DFT results

Task: estimate the r2SCAN+SOC result for p-type transport in K<sub>2</sub>PbP<sub>4</sub>O<sub>12</sub> (I-4).
Answer: S (300 K, doping 1e+18 cm⁻³) 562 uV/K, S (300 K, doping 1e+19 cm⁻³) 365 uV/K, S (300 K, doping 1e+20 cm⁻³) 181 uV/K and S (300 K, doping 1e+21 cm⁻³) 64 uV/K

Q: What does HSE06+SOC give for p-type transport in Mg<sub>2</sub>TiSnO<sub>6</sub> (R3)?
A: The S (900 K, doping 1e+18 cm⁻³) is 900 uV/K, the S (900 K, doping 1e+19 cm⁻³) is 702 uV/K, the S (900 K, doping 1e+20 cm⁻³) is 503 uV/K and the S (900 K, doping 1e+21 cm⁻³) is 305 uV/K.

Q: What does MACE-MPA-0 (machine-learned potential) give for NbCo<sub>3</sub>Ge<sub>2</sub> (P6<sub>3</sub>/mmc) (remark: without LO-TO splitting)?
A: The highest phonon wavenumber at q = 0 (without LO–TO splitting) is 273 cm⁻¹.

Task: estimate the r2SCAN+rVV10 with HSE06 band edges result for 1L-GeH/1L-PtTeSe.
Answer: conduction band lineup (top layer measured from the bottom layer) 1.348 eV

Task: estimate the PBEsol result for Ag<sub>2</sub>CdSiO<sub>4</sub> (I-42m).
Answer: E<sub>form</sub> -1.3 eV atom⁻¹

Q: What does r²SCAN give for La<sub>4</sub>SiSeS<sub>2</sub> (P2/m)?
A: The volume is 28 Å³/atom.

Q: What does r²SCAN give for NiPd<sub>2</sub>AuAl<sub>4</sub> (R-3m)?
A: The plasma frequency ω<sub>p</sub> is 7.37 eV, the square root of the mean-square Fermi velocity is 10.4 ×10⁵ m/s, the product of electrical resistivity ρ and carrier mean free path λ is 9.58 ×10⁻¹⁶ Ω m², the minimum plasma frequency is 7.10 eV, the plasma frequency along the direction where it is highest is 7.49 eV and the product of resistivity and electron mean free path along the most favourable axis is 9.29 ×10⁻¹⁶ Ω m².

Q: What does a dielectric-dependent hybrid+SOC give for β-Al1.5Ga0.5O3/β-Al1.25Ga0.75O3 on β-Al0.5Ga1.5O3(001) (remark: this method failed a lab check: barrier for holes)?
A: The valence band lineup (first layer measured from the second layer) is -0.0996 eV.

Q: What does r²SCAN give for KH<sub>2</sub>PO<sub>4</sub> (P2/c)?
A: The volume is 13 Å³/atom.
As measured, KH2PO4 (Fdd2) has a volume of 11.85 Å³/atom (diffraction).

Q: What does r²SCAN give for rhombohedral double perovskite Ba<sub>2</sub>BiSbO<sub>6</sub> (+1% biaxial strain parallel to (0001))?
A: The lowest zone-centre optic mode frequency (negative when imaginary) is 52.91 cm⁻¹, the ε<sub>∞</sub> (isotropic average) is 4.927, the long-wavelength refractive index n<sub>∞</sub> averaged over polarisation directions is 2.220 and the birefringence Δn (n<sub>e</sub> − n<sub>o</sub>) is -0.049.

Q: What does r²SCAN give for Y<sub>2</sub>MgC (P6<sub>3</sub>/mmc)?
A: The V<sub>zz</sub>(Y) is 0.63 ×10²¹ V/m², the (V<sub>xx</sub> − V<sub>yy</sub>)/V<sub>zz</sub> at the Y site is 0.00, the V<sub>zz</sub>(Mg) is -1.35 ×10²¹ V/m², the (V<sub>xx</sub> − V<sub>yy</sub>)/V<sub>zz</sub> at the Mg site is 0.00, the Mg quadrupolar coupling magnitude is 6.48 MHz and the max. NQR freq. (Mg) is 1.94 MHz.

Task: estimate the r²SCAN result for YSc<sub>5</sub>As<sub>6</sub> (C2/m).
Answer: Y 4d partial density of states at the Fermi level per eV per Y atom 0.12, Sc 3d partial density of states at the Fermi level per eV per Sc atom 0.12, As 4s partial density of states at the Fermi level per eV per As atom 0.00 and As 4p partial density of states at the Fermi level per eV per As atom 0.074

Task: estimate the r²SCAN result for K2Ga2As2O7 (Imm2).
Answer: electron effective mass along b 0.95 mₑ, a-axis electron effective mass 2.3 mₑ and electron effective mass along c 6.5 mₑ

Task: estimate the r²SCAN result for ZrNiCuAl (P63mc).
Answer: interband imaginary permittivity ε″ at 0.5 eV 35, interband imaginary permittivity ε″ at 0.75 eV 35, interband imaginary permittivity ε″ at 1 eV 26, interband imaginary permittivity ε″ at 1.25 eV 19, interband imaginary permittivity ε″ at 1.5 eV 14 and interband imaginary permittivity ε″ at 2 eV 17

Q: What does r²SCAN give for a ZnNbO3F(20-1) slab (C2/m, monoclinic) (F termination above Zn and 2 O, from the bulk band edges)?
A: The surface ionization potential (IP) is 7.5 eV.

Task: estimate the HSE06 result for interstitial titanium (Ti<sub>i</sub>) diffusion in zinc-blende AlAs (charge state +1, unpaired electrons: 3).
Answer: ΔE<sub>m</sub> for 3D migration 1.98 eV

Task: estimate the RPA+ on HSE06's orbitals result for interstitial germanium (Ge<sub>i</sub>) diffusion in 4H-SiC (charge state 0) (remark: this method missed its lab check).
Answer: migration barrier in the (0 0 1) plane 1.80 eV

Task: estimate the r²SCAN result for NiCo<sub>3</sub>As<sub>3</sub>S<sub>5</sub> (R3).
Answer: plasma frequency ω<sub>p</sub> 1.84 eV, square root of the mean-square Fermi velocity 2.57 ×10⁵ m/s, product of electrical resistivity ρ and carrier mean free path λ 41.9 ×10⁻¹⁶ Ω m², minimum plasma frequency 1.82 eV, plasma frequency along the direction where it is highest 1.86 eV and product of resistivity and electron mean free path along the most favourable axis 41.0 ×10⁻¹⁶ Ω m²

Q: What does r²SCAN give for Hf3TiC2Se2 (P3m1)?
A: The maximum ρλ over the transport axes is 65.0 ×10⁻¹⁶ Ω m².

Q: What does r²SCAN give for CaNb(BO3)2 (R-3)?
A: The V<sub>zz</sub>(O) is -6.47 ×10²¹ V/m², the (V<sub>xx</sub> − V<sub>yy</sub>)/V<sub>zz</sub> at the O site is 0.79, the O quadrupolar coupling magnitude is 4.01 MHz and the max. NQR freq. (O) is 1.10 MHz.

Q: What does r²SCAN give for TiV<sub>3</sub>N<sub>2</sub> (Imma) (remark: doubtful: the cell and its end members may not have kept one structure)?
A: The alloy formation enthalpy from the P42/mnm parent compounds Ti<sub>2</sub>N and V<sub>2</sub>N is 9.536 meV atom⁻¹.

Task: estimate the r²SCAN result for La4C7 (P21/c).
Answer: E above hull 12 meV atom⁻¹, crystal binding energy relative to isolated atoms 6.59 eV atom⁻¹ and density 5.48 g/cc

Task: estimate the DSH+SOC result for K<sub>3</sub>Ta<sub>2</sub>BiO<sub>9</sub> (P-3m1).
Answer: calculated E<sub>g</sub>^dir 4.400 eV

Q: What does r²SCAN give for NaOsO<sub>4</sub> (I4<sub>1</sub>/a)?
A: The average spin moment per Os atom including induced moments is 0.82 μ_B.